DFT results

Rb2KTlCl6 [P2_1/c, #14] | r²SCAN+rVV10 | energy above the convex hull: 15 meV/atom | cohesive energy: 3.08 eV atom⁻¹ | ρ: 3.34 g/cm^3 | formation energy E_f calculated with spin–orbit coupling (SOC): -1.795 eV atom⁻¹
Tl2LaPuSe4 [P2/m, #10] | r²SCAN+rVV10 | valence-band separation Ev1 − Ev2 within the VBM spin channel: 0.04 eV
InAl2Sb3 [Cc], Sb on In's site | HSE06 (remark: further charges may be stable) | (+2/+1) defect level above the top of the valence band: 0.47 eV | (+2/+1) defect level below the bottom of the conduction band: 1.15 eV | (+1/0) defect level above the top of the valence band: 0.82 eV | (+1/0) defect level below the bottom of the conduction band: 0.80 eV
chalcopyrite zinc silicon nitride | PET-MAD-S 1.6+D3(BJ) (machine-learned potential) | V/N: 10.1 Å³ per atom
1L-MoTe2/Ga(010) | r²SCAN+rVV10 with HSE06 band edges (remark: this method failed a lab check: a barrier's change between two contacts, against spectra) | Schottky barrier Φn: 0.494 eV | Schottky barrier Φp: 0.882 eV
CdZn4Te4S [Imm2, #44], S vacancy defect (VS), in the growth that favours it most | r²SCAN+rVV10 with HSE06 band edges | defect formation energy with EF halfway between the VBM and CBM: 1.26 eV
CaScNi2Ga2 [P-3m1, #164] | PBEsol | frequency of the lowest Γ-point optical mode (negative values denote imaginary frequencies): 95.45 1/cm
LiTiOF3 [P21] | r²SCANh | magnetization M: 0.00 Bohr magnetons per atom
BaZn2 [C2/m, #12] | r²SCAN | ħω_p: 2.63 eV | rms electron group velocity at EF: 4.16 ×10⁵ m/s | figure of merit ρ0λ: 32.9 ×10⁻¹⁶ Ω m² | smallest principal plasma frequency: 2.09 eV | largest intraband plasma frequency: 3.26 eV | figure of merit ρλ along the optimal transport axis: 24.4 ×10⁻¹⁶ Ω m²
TaNbO5 [P2_1/c, #14] | r²SCAN | m*h,b: 1.8 m_0 | hole effective mass along the c axis: 7.0 m_0 | mh* (⊥ bc plane): 22 m_0
ZnCu2Ag [P4/mmm, #123] | HSE06 | calculated electronic band gap: 0.00 eV
YCo2SiB [I4mm, #107] | r²SCAN | average Bader volume of Y: 13.5 Å3 | average Bader volume of Co: 12.6 Å3 | average Bader volume of Si: 14.7 Å3 | average Bader volume of B: 10.9 Å3
CaNi2AlSi [I-4m2, #119] | AM05 (remark: doubtful: it includes the strain energy of another functional's geometry) | ΔHf: -0.43 eV atom⁻¹
HfZrRu2As2 [P-4m2, #115] | PET-OMAD-S (machine-learned potential) | ΔHf: -0.55 eV atom⁻¹
SrMg2CoGa [P4/mmm, #123] | r²SCAN | λ at the reflectance dip: 540 nm | reflectivity at the bottom of the spectral dip: 44 %
NbGeAs3 [R3m, #160] | HSE06 | calculated electronic band gap: 0.00 eV
LaCuHgAu [Amm2, #38], 1 + 1 superlattice | r²SCAN | calculated electronic band gap: 0.00 eV
Nb4CoSi [P4/mcc], (101) surface, no spin | r²SCAN | surface formation energy: 2.59 J/m^2
CdMg3S3Te [R3m] | N12 | Debye temperature from elastic constants: 264.3 K
C9H10O4 [P2_1, #4] | r²SCAN+rVV10 | average C Bader charge: 0.34 e | average H Bader charge: 0.18 e | average O Bader charge: -1.22 e
Ba2SrWO6 [R-3] | HSE06 | electronic part of the relative permittivity (εel): 3.91 | n: 1.98 | birefringence magnitude: 0.010 | sub-bandgap reflectance: 0.108 | electronic polarizability: 18.6 Å³ per formula unit
NiW3B4 [Cm] | PBEsol | bulk modulus B: 308 GPa
zinc telluride, native Zn interstitial (Zn_i), in the growth that favours it most | r²SCAN+rVV10 with HSE06 band edges | defect formation energy with EF halfway between the VBM and CBM: 2.32 eV
Ca2Mg2Cu [Ibam] | r²SCAN | CIELAB lightness L*: 91 | a* (CIELAB colour): 0.00 | b*: 4 | CIELAB chroma C*: 4
alpha-silicon nitride(0001) slab, outermost layer 3 N, subsurface Si3N, from the bulk band edges | r²SCAN | VBM depth below vacuum: 6.88 eV
TaNi2Al2Ge [I4/mmm, #139] | LDA | electronic density of states near the Fermi level (within about 0.4 eV): 0.329 states/eV per atom
Sr2Bi2O7 [C2/m], on the lattice of Sr2V2O7 | r²SCAN | directionally averaged hole effective mass (harmonic mean): 0.708 m_0
Tm3B5O12 [Pmna], O vacancy, site 4h at 0 0.24 0.93 | DD-RSH-CAM (remark: further charges may be stable; 4f levels left out) | (+2/0) defect level above the top of the valence band: 5.61 eV | (+2/0) defect level below the bottom of the conduction band: 3.33 eV | (0/-1) defect level above the top of the valence band: 8.30 eV | (0/-1) defect level below the bottom of the conduction band: 0.65 eV
silicon carbide [R-3m, #166] | r²SCAN+rVV10 | ΔHf: 0.06 eV atom⁻¹; vs expt.: SiC (F-43m): formation enthalpy -73.1 kJ/mol, or -0.379 eV per atom (at 298 K)
Ba3TiS5 [I4/mcm, #140], Ta substitutional on Ti (TaTi), in the growth that favours it most | r²SCAN+rVV10 with HSE06 band edges (remark: further charges may be stable) | defect formation energy with EF halfway between the VBM and CBM: -0.01 eV
cubic strontium disilicide | r²SCAN (remark: may be too low, without LO-TO splitting) | maximum phonon frequency: 414 1/cm
TaNi2P2 [P-3m1, #164] | HSE06 | calculated electronic band gap: 0.00 eV